Simulation summary

WB (P-6m2) by DFT-PBEsol -> min. optical phonon freq. at Γ (imag. as negative) 432.5 cm⁻¹, mean linear thermal expansivity at room temperature 5.423 10⁻⁶/K, Grüneisen parameter at room temperature 1.658, isobaric heat capacity at room temperature 41.10 J/(mol K), 298.15 K entropy 49.68 J/(mol K) [expt.: WB (I41/amd): linear thermal expansion coefficient = 6.9 10⁻⁶/K (ceramic), heat capacity = 33.52 J/(mol K) (298.16 K); WB (tetragonal, I41/amd): standard entropy = 33.1 J/(mol K) (298 K)]
L21 ScPd₂In by PET-OMAD-S (machine-learned potential) -> min. optical phonon freq. at Γ (imag. as negative) 94.13 cm⁻¹, mean linear thermal expansivity at room temperature 14.96 10⁻⁶/K, Grüneisen parameter at room temperature 2.404, isobaric heat capacity at room temperature 99.16 J/(mol K), 298.15 K entropy 157.48 J/(mol K)
cubic Rb₂Te by DFT-PBEsol -> min. optical phonon freq. at Γ (imag. as negative) 71.75 cm⁻¹, mean linear thermal expansivity at room temperature 28.09 10⁻⁶/K, Grüneisen parameter at room temperature 1.313, isobaric heat capacity at room temperature 76.65 J/(mol K), 298.15 K entropy 167.01 J/(mol K)
Rh3H8 (Pm-3m) by a learned potential, harmonic, at constant volume, on a structure that the potential relaxed and DFT didn't -> harmonic phonon heat capacity at 298 K calculated with a machine-learned potential 112 J/(mol K)
PtZnGa (F4̄3m) by PBEsol, quasi-harmonic to first order, at constant pressure, with the electrons' part, if any -> isobaric heat capacity Cp at room temperature (PBEsol) 73.8 J/(mol K)
AgBaTeF (P4/nmm) by PBEsol, harmonic -> maximum phonon frequency (PBEsol) 311 cm⁻¹, PBEsol frequency of the most unstable phonon mode (negative, or 0 if no mode is unstable) 0 cm⁻¹, lowest Γ-point optical phonon frequency (PBEsol, negative if imaginary) 35 cm⁻¹, isochoric heat capacity at T = 298 K from harmonic lattice dynamics (DFT-PBEsol) 96.4 J/(mol K)
ordered Sr₀.₅Ca₀.₅ (P4/mmm) by DFT-PBEsol -> mean linear thermal expansivity at room temperature 21.17 10⁻⁶/K, Grüneisen parameter at room temperature 1.021, isobaric heat capacity at room temperature 25.88 J/(mol K), 298.15 K entropy 48.43 J/(mol K)
diamond cubic Si, at a pressure of 6 GPa by DFT-PBE -> Grüneisen parameter at room temperature 0.223, isobaric heat capacity at room temperature 19.55 J/(mol K), 298.15 K entropy 19.09 J/(mol K) [expt.: Si (Fd-3m) at ambient pressure: Grüneisen parameter = 0.44 (298 K, heat capacity taken from Debye model, expansion and bulk modulus), standard entropy = 18.83 J/(mol K) (298.15 K); Si (fcc, Fd-3m) at ambient pressure: heat capacity = 19.7 J/(mol K) (293 K)]
TlBiTe₂ (R3̄m) by DFT-PBEsol -> min. optical phonon freq. at Γ (imag. as negative) 48.97 cm⁻¹, mean linear thermal expansivity at room temperature 19.33 10⁻⁶/K, Grüneisen parameter at room temperature 1.655, isobaric heat capacity at room temperature 101.52 J/(mol K), 298.15 K entropy 218.32 J/(mol K)
TiMoB₄ (Immm) by PBEsol, harmonic, at constant volume -> isochoric heat capacity at T = 298 K from harmonic lattice dynamics (DFT-PBEsol) 92.4 J/(mol K)
BaSb₂ (P2₁/m) by r2SCAN+rVV10, harmonic -> first phonon band gap edge ratio from r2SCAN (upper/lower, 1 when there is no gap) 1.1, phonon zero-point energy computed with the r2SCAN functional 17.3 meV atom⁻¹, DFT (r2SCAN) vibrational entropy at T = 298 K 143.7 J/(mol K)
CdS (P6₃/mmc) by PET-OMAD-S (machine-learned potential) -> min. optical phonon freq. at Γ (imag. as negative) 61.50 cm⁻¹, mean linear thermal expansivity at room temperature 19.61 10⁻⁶/K, CTE perpendicular to c at room temperature 15.42 10⁻⁶/K, linear thermal expansion coefficient parallel to the c axis at room temperature 27.99 10⁻⁶/K, Grüneisen parameter at room temperature 2.310, isobaric heat capacity at room temperature 49.54 J/(mol K) [expt.: CdS (P63mc): linear thermal expansion coefficient = 4 10⁻⁶/K (in the basal plane, 298 K), linear thermal expansion coefficient = 4 10⁻⁶/K (along c, 293 K); CdS (hexagonal, P63mc): linear thermal expansion coefficient = 4 10⁻⁶/K (300 K); CdS (wurtzite, P63mc): Grüneisen parameter = -0.8 (low-temperature limit, from thermal expansion), heat capacity = 48.6 J/(mol K) (single crystal, 298 K)]
CsBaSb (P6₃/mmc), element: Ba by r2SCAN+rVV10, harmonic -> first phonon band gap edge ratio from r2SCAN (upper/lower, 1 when there is no gap) 1, phonon zero-point energy computed with the r2SCAN functional 12.7 meV atom⁻¹, DFT (r2SCAN) vibrational entropy at T = 298 K 163.5 J/(mol K), r2SCAN Ba-projected mean phonon frequency ⟨ω⟩ 70 cm⁻¹, ⟨F⟩_Ba (r²SCAN) 44 N/m, one-dimensional root-mean-square displacement of barium at 0 K from r2SCAN 0.0453 angstrom
SrHBr (P4/nmm) by PET-OMAD-S (machine-learned potential) -> mean linear thermal expansivity at room temperature 23.23 10⁻⁶/K, Grüneisen parameter at room temperature 1.637, isobaric heat capacity at room temperature 58.20 J/(mol K), 298.15 K entropy 90.30 J/(mol K)
Mg5CdS6 (P31m) by a learned potential, harmonic, at constant volume, on a structure that the potential relaxed and DFT didn't -> harmonic phonon heat capacity at 298 K calculated with a machine-learned potential 263 J/(mol K)
ThBeSn (I41md), element: Sn by PBEsol, harmonic -> PBEsol first phonon gap edge ratio (upper/lower, 1 if gapless) 1.1, ZPE (PBEsol) 38.9 meV atom⁻¹, phonon entropy at 298 K calculated with the PBEsol functional 96.6 J/(mol K), isochoric heat capacity at T = 298 K from harmonic lattice dynamics (DFT-PBEsol) 66.9 J/(mol K), normalized first moment of the Sn partial phonon DOS (PBEsol) 139 cm⁻¹, 1D u_rms (Sn, 298 K, PBEsol) 0.070 angstrom
Pr4As3 (I-43d) by PBEsol, quasi-harmonic to first order, at constant pressure, with the electrons' part, if any -> isobaric heat capacity Cp at room temperature (PBEsol) 176.4 J/(mol K)
LiNi₃O₄ (Pm3̄m) by PBEsol, harmonic -> PBEsol first phonon gap edge ratio (upper/lower, 1 if gapless) 1, ZPE (PBEsol) 56.7 meV atom⁻¹, phonon entropy at 298 K calculated with the PBEsol functional 157.6 J/(mol K), isochoric heat capacity at T = 298 K from harmonic lattice dynamics (DFT-PBEsol) 164.8 J/(mol K)
Hf3Ni3Sb4 (I-43d), element: Sb by a learned potential, harmonic, on a structure that the potential relaxed and DFT didn't -> upper-to-lower edge frequency ratio of the lowest phonon band gap (machine-learning potential, 1 if no gap) 1.08, ZPE (MLIP) 29.0 meV atom⁻¹, MLIP vibrational entropy S_vib at 298 K 352 J/(mol K), MLIP-predicted mean antimony phonon frequency 150 cm⁻¹, one-dimensional root-mean-square displacement of antimony at 298 K (MLIP) 0.066 angstrom
rock-salt ZnO (Fm-3m) by DFT-PBE -> mean linear thermal expansivity at room temperature 16.62 10⁻⁶/K, Grüneisen parameter at room temperature 2.331, isobaric heat capacity at room temperature 45.26 J/(mol K), 298.15 K entropy 50.78 J/(mol K) [expt.: ZnO (Fm-3m): linear thermal expansion coefficient = 15.9 10⁻⁶/K (nanostructure, 298 K, X-ray powder diffraction); ZnO (P63mc): Grüneisen parameter = 0.81; ZnO (zincite, P63mc): heat capacity = 40.25 J/(mol K) (298 K), standard entropy = 43.9 J/(mol K) (298 K)]
CsSrAs (P4/nmm), element: Sr by r2SCAN, harmonic -> first phonon band gap edge ratio from r2SCAN (upper/lower, 1 when there is no gap) 1, phonon zero-point energy computed with the r2SCAN functional 16.4 meV atom⁻¹, DFT (r2SCAN) vibrational entropy at T = 298 K 152.7 J/(mol K), r2SCAN Sr-projected mean phonon frequency ⟨ω⟩ 111 cm⁻¹, ⟨F⟩_Sr (r²SCAN) 72 N/m, one-dimensional root-mean-square displacement of strontium at 0 K from r2SCAN 0.047 angstrom
BaCdSbH (P4/nmm) by r2SCAN+rVV10, harmonic, at constant volume -> molar heat capacity at constant volume at 298 K (harmonic, r²SCAN) 82.8 J/(mol K)
RbNaSiF6 (F-43m) by PBEsol, quasi-harmonic to first order, at constant pressure -> isobaric heat capacity Cp at room temperature (PBEsol) 189.0 J/(mol K)
CsCl-type ScCd by DFT-PBEsol -> mean linear thermal expansivity at room temperature 12.49 10⁻⁶/K, Grüneisen parameter at room temperature 1.481, isobaric heat capacity at room temperature 50.20 J/(mol K), 298.15 K entropy 80.56 J/(mol K)
B1 HfC, at a pressure of 8 GPa by DFT-PBEsol -> mean linear thermal expansivity at room temperature 4.491 10⁻⁶/K, Grüneisen parameter at room temperature 1.497, isobaric heat capacity at room temperature 37.10 J/(mol K), 298.15 K entropy 37.46 J/(mol K) [expt.: HfC (Fm-3m) at ambient pressure: linear thermal expansion coefficient = 6.3 10⁻⁶/K (ceramic, mean up to the given temperature), heat capacity = 38.2 J/(mol K); HfC (cubic, Fm-3m) at ambient pressure: standard entropy = 39.5 J/(mol K) (298 K)]
hexagonal close-packed Lu, at a pressure of 0.5 GPa by PET-OMAD-S (machine-learned potential) -> 298.15 K entropy 49.02 J/(mol K) [expt.: Lu (hcp, P63/mmc) at ambient pressure: standard entropy = 50.96 J/(mol K) (298.15 K)]
YTc2 (P63/mmc), at: M by PET-OMAD, harmonic, at constant volume, on a structure that the potential relaxed and DFT didn't -> harmonic phonon heat capacity at 298 K calculated with a machine-learned potential 71.4 J/(mol K)
FrLaO₂ (P6₃/mmc) by r2SCAN, harmonic, at constant volume -> molar heat capacity at constant volume at 298 K (harmonic, r²SCAN) 91.6 J/(mol K)
HfTi2N (Cmmm) by PBEsol, quasi-harmonic to first order, at constant pressure -> isobaric heat capacity Cp at room temperature (PBEsol) 84.0 J/(mol K)
PrNi₂As₂ (I4/mmm) by r2SCAN, quasi-harmonic to first order, at constant pressure, with the electrons' part, if any -> constant-pressure heat capacity Cp at room temperature computed with the r2SCAN functional 123.5 J/(mol K)
cubic SrF₂, at a pressure of 3 GPa by PET-OMAD-S (machine-learned potential) -> min. optical phonon freq. at Γ (imag. as negative) 233.2 cm⁻¹, mean linear thermal expansivity at room temperature 14.86 10⁻⁶/K, Grüneisen parameter at room temperature 1.537, isobaric heat capacity at room temperature 68.67 J/(mol K), 298.15 K entropy 78.63 J/(mol K) [expt.: SrF2 (Fm-3m) at ambient pressure: linear thermal expansion coefficient = 19 10⁻⁶/K (300 K), heat capacity = 69.9 J/(mol K) (polycrystal, cast), standard entropy = 19.6 cal/(mol K) (single crystal, 298 K); SrF2 (fluorite, Fm-3m) at ambient pressure: Grüneisen parameter = 1.62 (thermal expansion data)]
CaCd₂As₂ (P3̄m1) by PET-OMAD-S (machine-learned potential) -> 298.15 K entropy 201.40 J/(mol K)